{"compound": "rhombohedral La2CuAlO6", "space_group": "R-3, rhombohedral", "method": "DFT (r2SCAN)", "density [g/cm³]": 6.82, "energy above competing phases [meV/atom]": 51, "cohesive energy [eV/atom]": 6.13}
{"compound": "rhombohedral ordered Ga0.5Al0.5N", "space_group": "R3m, rhombohedral", "system": "-1% [1-100] uniaxial strain", "method": "DFT-PBE", "volume [Å³ per atom]": 11.2}
{"compound": "orthorhombic TiSnS4", "space_group": "Imma, orthorhombic", "system": "(110) surface, 5.1 Å thick layer", "method": "DFT-PBE", "mean distance to the nearest neighbour [Å]": 2.366, "distance between the film's outermost nuclei [Å]": 3.386, "shortest distance between two atoms [Å]": 2.269}
{"compound": "CaC2-II", "space_group": "C2/c", "method": "DFT-PBEsol", "volume [Å³ per atom]": 15.6, "experimental value": "CaC2 (P-1): volume = 16.32 Å³/atom (diffraction)"}
{"compound": "rhombohedral sodium tricyanomethanide (NaC4N3)", "space_group": "R-3c, rhombohedral", "method": "DFT (r2SCAN)", "electronic permittivity by r2SCAN": 2.66}
{"compound": "tetragonal TiRhNiAl", "space_group": "P4mm, tetragonal", "method": "DFT (LDA)", "density of states within about 0.2 eV of the Fermi level [states/eV per atom]": 0.859, "mean Fermi velocity [10⁵ m/s]": 3.012}
{"compound": "cubic Na2BaZn", "space_group": "Fm-3m, cubic", "method": "DFT (r2SCAN)", "density [g/cm³]": 3.14, "energy above competing phases [meV/atom]": 235, "cohesive energy [eV/atom]": 1.28}
{"compound": "monoclinic NaBiP2S6", "space_group": "Pc, monoclinic", "method": "a fit to the RPA's screening (on r2SCAN's bands)", "inverse range of the screening [Å⁻¹]": 1.23}